| composition | unit cell volume [Å³], measured |
|---|---|
| Cs3AsO4 (Pnma, Z = 4, diffraction) | 745.7 |
| KAl3H6S2O14 (R-3m, hexagonal axes, Z = 3, diffraction) | 726.6 |
| Ce3Ru4Al12 (Gd3Ru4Al12 type, P63/mmc, Z = 2) | 651 |
| Cs2UPt3Se6 (Fmmm, 96 atoms per cell, 100 K, diffraction) | 2731 |
| NaCu3F7 (C2/c, Z = 4, diffraction) | 530.7 |
| Si (diamond cubic, Fd-3m, 8 atoms per cell, 300 K) | 160.2 |
| TiO2 (anatase, I41/amd, Z = 4) | 136.2 |
| MnSb2O6 (hexagonal (trigonal P321), P321, Z = 3, powder, X-ray diffraction) | 317.1 |